{"formula": "CdZnGe2O6", "sg": "R3, #146", "xc": "a calculation of effective masses (r2SCAN on HSE06's structure, without spin-orbit coupling)", "average hole effective mass [m_0]": 4.12, "DOS effective mass of electrons m_de [m_0]": 0.24, "electron effective mass in the lightest direction [m_0]": 0.24, "electron effective mass in the heaviest direction [m_0]": 0.25, "energy separation to the next conduction band at the CBM [eV]": 3.94, "DOS effective mass m_d* for holes [m_0]": 15.63}
{"formula": "Ba2WO3F4", "sg": "Cc, #9", "experiment": "volume = 15.59 Å³/atom (diffraction)", "xc": "r²SCAN", "average volume per atom [Å³ per atom]": 15.7}
{"formula": "Pd3Al", "sg": "Cmcm, #63", "xc": "PBEsol", "formation energy from the elements [eV per atom]": -0.58}
{"formula": "YBi2O4Cl", "sg": "P4/mmm, #123", "xc": "r2SCAN+rVV10", "modulus of rigidity [GPa]": 45, "Young's modulus [GPa]": 113}